{"compound": "monoclinic PtSiSb", "space_group": "P2₁/c, #14", "method": "r²SCAN", "formation energy per atom [eV/atom]": -0.51}
{"compound": "Cs2NbSbO6", "space_group": "P21/m", "method": "r²SCAN, quasi-harmonic to first order", "αV/3 at 300 K (r2SCAN) [ppm/°C]": 17.3, "mean αL (r²SCAN, 300–1000 K) [ppm/°C]": 18.2, "Grüneisen γ (300 K, r²SCAN)": 1.05, "constant-volume thermal pressure coefficient at 300 K from the r2SCAN functional [MPa/K]": 1.69}
{"compound": "monoclinic AlEuF₅", "space_group": "C2/c, #15", "method": "PBE", "formation energy per atom [eV/atom]": -3.62}
{"compound": "cubic OsPaSb", "space_group": "F4̄3m, #216", "method": "PET-MAD, quasi-harmonic to first order (on a structure that the potential relaxed and DFT didn't)", "average linear thermal expansion coefficient at 300 K (machine-learning potential) [ppm/°C]": 8.1, "linear thermal expansivity α averaged over 300–1000 K with a machine-learned force field [ppm/°C]": 8.2, "mean Grüneisen constant at 300 K using a machine-learned force field": 1.89, "αa(300 K) from a machine-learned interatomic potential [ppm/°C]": 8.1, "αb (300 K, MLIP) [ppm/°C]": 8.1, "axial thermal expansivity (1/c)(dc/dT) at 300 K from an ML potential [ppm/°C]": 8.1}
{"compound": "Zn4N2IBr", "space_group": "P21", "method": "PBE", "density [g/cm3]": 5.23, "cohesive energy [eV/atom]": 2.51}
{"compound": "monoclinic GeMo₂Si₃N₈", "space_group": "Pm, #6", "method": "r²SCAN", "density [g/cm3]": 5.05, "energy above the convex hull of competing phases [meV/atom]": -6, "cohesive energy [eV/atom]": 5.72}
{"compound": "tetragonal BaO2", "space_group": "I4/mmm", "system": "+2.4% biaxial strain in the (001) plane, other dimensions held", "method": "PBEsol", "remark": "without LO-TO splitting", "highest Γ-point phonon frequency [cm^-1]": 915, "measured": "unstrained BaO2 (I4/mmm): highest zone-centre phonon 843 cm⁻¹ (powder, Raman)"}
{"compound": "tetragonal Cd₂Ag₄Sr", "space_group": "P4₂/mnm, #136", "method": "r²SCAN", "formation energy per atom [eV/atom]": -0.16}
{"compound": "Ta2Re3", "space_group": "R-3m", "method": "r²SCAN", "elastic stiffness constant C33 [GPa]": 515.6, "elastic stiffness constant C44 [GPa]": 157.3, "direction-averaged Drude plasma frequency [eV]": 6.215, "free-carrier plasma energy in the ab plane [eV]": 6.213, "bare c-axis plasma frequency ωp,c [eV]": 6.219, "product of resistivity and electron mean free path, averaged over directions [10⁻¹⁶ Ω m²]": 9.211}
{"compound": "orthorhombic NiTaB", "space_group": "Cmcm, #63", "method": "r²SCAN", "volume [Å³/atom]": 11.0}
{"compound": "ThAu2", "space_group": "P6/mmm", "method": "r²SCAN", "density [g/cm3]": 15.24, "energy above the convex hull of competing phases [meV/atom]": -62, "cohesive energy [eV/atom]": 5.04, "D(EF) [per eV per atom]": 0.53}
{"compound": "orthorhombic sodium manganese trifluoride (NaMnF₃)", "space_group": "Imma, #74", "method": "r²SCAN", "largest atomic magnetic moment [Bohr magnetons]": 4.20, "net magnetization [T]": 0.00, "energy by which FM order is favored over the best competing order [meV per magnetic atom]": -39}
{"compound": "BaHgO2", "space_group": "R-3m", "method": "PBE", "lowest optical phonon frequency at Γ (imaginary shown as negative) [cm^-1]": 72.70}
{"compound": "tetragonal MnZrGeH", "space_group": "P4/nmm, #129", "method": "r²SCAN", "volume [Å³/atom]": 12.8}
{"compound": "tetragonal CuAlTi₂", "space_group": "P4mm, #99", "method": "PBE", "remark": "doubtful: the average over energy may be far from the value at the Fermi level itself, and can even change the other way", "density of states N(E) averaged over approximately EF ± 0.2 eV [states/eV per atom]": 0.816}
{"compound": "tetragonal In₈RhCe₂", "space_group": "P4/mmm, #123", "method": "r²SCAN", "magnetic moment [μB/atom]": 0.00}